Q: What does GGA-PBEsol give for Ca2CuO2Br (space group R-3m) (remark: without LO-TO splitting)?
A: The highest-frequency Γ mode without LO–TO splitting is 642 cm-1.

Q: What does PET-OMat-S (machine-learned potential) give for D03 Fe3Ga (space group Fm-3m) (at 6 GPa) (remark: without LO-TO splitting)?
A: The highest-frequency Γ mode without LO–TO splitting is 296 cm-1.

Task: estimate the GGA-PBEsol result for rhombohedral LiAuH2 (space group No. 166) (uniaxial strain ∥ [11-20]: -2%) (remark: without LO-TO splitting).
Answer: highest-frequency Γ mode without LO–TO splitting 2001 cm-1

Q: What does GGA-PBEsol give for tetragonal NiCu2 (space group No. 139) (uniaxial strain ∥ [110]: -0.8%) (remark: without LO-TO splitting)?
A: The highest-frequency Γ mode without LO–TO splitting is 261 cm-1.

Q: What does Stillinger-Weber (force field) give for Zn6S5Te (space group Cm) (+2% uniaxial strain along [010]) (remark: without LO-TO splitting)?
A: The highest-frequency Γ mode without LO–TO splitting is 454 cm-1.

Q: What does PET-OMat-S (machine-learned potential) give for tetragonal FePdPt2 (space group No. 123) (remark: without LO-TO splitting)?
A: The highest-frequency Γ mode without LO–TO splitting is 205 cm-1.

Q: What does GGA-PBEsol give for MnAl2GeO6 (space group R3) (remark: without LO-TO splitting)?
A: The highest-frequency Γ mode without LO–TO splitting is 704 cm-1.

Q: What does GGA-PBEsol give for orthorhombic CdZn3SeTe3 (space group No. 38) (remark: without LO-TO splitting)?
A: The highest-frequency Γ mode without LO–TO splitting is 182 cm-1.

Q: What does r²SCAN give for L12 TiPd3 (uniaxial strain ∥ [111]: -3%) (remark: without LO-TO splitting)?
A: The highest-frequency Γ mode without LO–TO splitting is 233 cm-1.

Q: What does HSE give for tetragonal WSi (space group No. 129) (uniaxial strain ∥ [100]: +1%) (remark: without LO-TO splitting)?
A: The highest-frequency Γ mode without LO–TO splitting is 398 cm-1.

Q: What does PET-OMAD-S (machine-learned potential) give for hexagonal ScTiIr (space group No. 189) (remark: without LO-TO splitting)?
A: The highest-frequency Γ mode without LO–TO splitting is 306 cm-1.

Task: estimate the SevenNet-0 (machine-learned potential) result for monoclinic Pd8Ag3 (space group No. 12) (remark: without LO-TO splitting).
Answer: highest-frequency Γ mode without LO–TO splitting 166 cm-1

Q: What does GGA-PBEsol give for Sn3Si7 (space group I-4m2) (at 1 GPa) (remark: without LO-TO splitting)?
A: The highest-frequency Γ mode without LO–TO splitting is 469 cm-1.

Task: estimate the PET-OMat-S+D3(BJ) (machine-learned potential) result for beta-InSe (space group P63/mmc) (-1% uniaxial strain along [1-100]) (remark: without LO-TO splitting).
Answer: highest-frequency Γ mode without LO–TO splitting 223 cm-1
Measurements on unstrained InSe (P63/mmc) find a highest zone-centre phonon of 227 cm⁻¹ (micro-Raman at room temperature).

Q: What does GGA-PBEsol give for orthorhombic Hf2ZrNi4Si4 (space group No. 71) (remark: without LO-TO splitting)?
A: The highest-frequency Γ mode without LO–TO splitting is 412 cm-1.

Q: What does HSE give for trigonal HfTi5C4 (space group No. 156) (remark: without LO-TO splitting)?
A: The highest-frequency Γ mode without LO–TO splitting is 680 cm-1.

Task: estimate the GGA-PBEsol result for cubic Rb2PbZnF6 (space group No. 225) (remark: without LO-TO splitting).
Answer: highest-frequency Γ mode without LO–TO splitting 479 cm-1

Task: estimate the GGA-PBEsol result for LaZnGa2 (space group P4/mmm) (remark: without LO-TO splitting).
Answer: highest-frequency Γ mode without LO–TO splitting 173 cm-1

Q: What does HSE give for rhombohedral Pb3MoO6 (space group No. 148) (remark: without LO-TO splitting)?
A: The highest-frequency Γ mode without LO–TO splitting is 751 cm-1.

Q: What does r²SCAN give for Mg3B7O13Cl (space group F-43c) (remark: has imaginary modes; without LO-TO splitting)?
A: The highest-frequency Γ mode without LO–TO splitting is 1275 cm-1.

Q: What does PET-OMat-S (machine-learned potential) give for tetragonal MoMn2Pt (space group No. 123) (remark: without LO-TO splitting)?
A: The highest-frequency Γ mode without LO–TO splitting is 234 cm-1.

Task: estimate the SevenNet-0 (machine-learned potential) result for rhombohedral Pt4Cu3 (space group No. 146) (remark: without LO-TO splitting).
Answer: highest-frequency Γ mode without LO–TO splitting 181 cm-1

Q: What does rVV10 give for monoclinic ZrTe2S6 (space group No. 12) (-3% biaxial (001) strain at constant perpendicular cell length) (remark: without LO-TO splitting)?
A: The highest-frequency Γ mode without LO–TO splitting is 307 cm-1.

Q: What does SevenNet-l3i5 (machine-learned potential) give for orthorhombic Ca4Ag3AuSb4 (space group No. 44) (remark: without LO-TO splitting)?
A: The highest-frequency Γ mode without LO–TO splitting is 168 cm-1.

Q: What does GGA-PBEsol give for orthorhombic In3Al2P3As2 (space group No. 44) (+2% biaxial (001) strain at constant perpendicular cell length) (remark: without LO-TO splitting)?
A: The highest-frequency Γ mode without LO–TO splitting is 388 cm-1.

Task: estimate the r²SCAN result for tetragonal Na3H2F (space group No. 139) (remark: without LO-TO splitting).
Answer: highest-frequency Γ mode without LO–TO splitting 921 cm-1

Q: What does r²SCAN give for NbIn3 (space group I4/mmm) (remark: without LO-TO splitting)?
A: The highest-frequency Γ mode without LO–TO splitting is 179 cm-1.

Task: estimate the r²SCAN result for SiGe3 (space group I-42d) (remark: without LO-TO splitting).
Answer: highest-frequency Γ mode without LO–TO splitting 400 cm-1

Task: estimate the SevenNet-0 (machine-learned potential) result for ZrTa2C3 (space group Immm) (remark: without LO-TO splitting).
Answer: highest-frequency Γ mode without LO–TO splitting 584 cm-1

Task: estimate the GGA-PBEsol result for tetragonal Ca3Cu2Ga (space group No. 123) (remark: without LO-TO splitting).
Answer: highest-frequency Γ mode without LO–TO splitting 192 cm-1

Q: What does GGA-PBEsol give for tetragonal NbAu2 (space group No. 139) (remark: without LO-TO splitting)?
A: The highest-frequency Γ mode without LO–TO splitting is 196 cm-1.

Task: estimate the r²SCAN result for MnCo4Ni4 (space group I4/mmm) (remark: without LO-TO splitting).
Answer: highest-frequency Γ mode without LO–TO splitting 269 cm-1